Simulation summary

Sr3Au3Al2 [Cmcm]
functional: r²SCAN
reflectance (450 nm): 53 %
reflectance (550 nm): 58 %
reflectance (633 nm): 64 %
reflectance (650 nm): 64 %

C2H5CuINS [P31c, no. 159]
functional: r²SCAN+rVV10 shifted to the HSE06 gap
refractive index at long wavelengths: 1.95
electronic permittivity: 3.80
refractive index at 589 nm: 2.04
birefringence at long wavelengths: 0.130
birefringence at 589 nm: 0.155
onset of direct absorption at 1 per μm: 3.07 eV

Ti4PtZn [Cmmm, no. 65]
functional: r²SCAN+SOC
volume: 15.9 Å³/atom

HfIn2 [I4_1/amd, no. 141], (0 0 1) slab, film 20.1 angstroms in thickness
functional: r²SCAN+SOC
density of states within about 0.2 eV of the Fermi level: 0.344 states/eV per atom

Li4YNp3S8 [R-3m, no. 166]
functional: r²SCAN shifted to the HSE06 gap
refractive index at long wavelengths: 2.71
electronic permittivity: 7.32
refractive index at 589 nm: 2.85
birefringence at long wavelengths: 0.552
birefringence at 589 nm: 0.614
onset of direct absorption at 1 per μm: 1.07 eV

beta-Ga2O3 [C2/m], C on O's site next to interstitial Li
functional: HSE06
remark: the host may rearrange around C_O–Li_i(+3)
metastable transition level above valence band (+3/+2): 2.19 eV
metastable transition level below conduction band (+3/+2): 1.99 eV

PNi2GaO6 [R3, no. 146]
functional: GW (G0W0@r²SCAN)
calculated band gap: 3.60 eV

CuMnCrO4 [Imma], (011) surface, ending in Cu over 3 O, from the bulk band edges
functional: r²SCAN
surface electron affinity: 5.49 eV

YScSe2O6F2 [Pm], +1.6% biaxial strain in the (010) plane
functional: HSE06
calculated band gap: 5.31 eV

TiRuTe [F-43m]
functional: GW (G0W0@PBEsol)
calculated band gap: 1.13 eV

Mg14VZn [Amm2, no. 38]
functional: r²SCAN
electrons per atom (filled shells, V 3d): 4.2
band centre from the Fermi level (filled shells, V 3d): -1.08 eV
electrons per atom (filled shells, Zn 3d): 10
band centre from the Fermi level (filled shells, Zn 3d): -7.31 eV

CaMg2Bi2 [P-3m1, no. 164]
functional: r²SCAN
lattice constant a: 4.751 Å
lattice constant c: 7.704 Å
density: 5.587 g/cm³
mean distance to the nearest neighbour: 2.999 Å
mean distance from Bi to its 7 nearest neighbours: 3.098 Å
experiment: a = 4.724, c = 7.651 Å (173 K, diffraction), density 5.8 g/cm³ (Al2CaSi2 type, direct density measurement)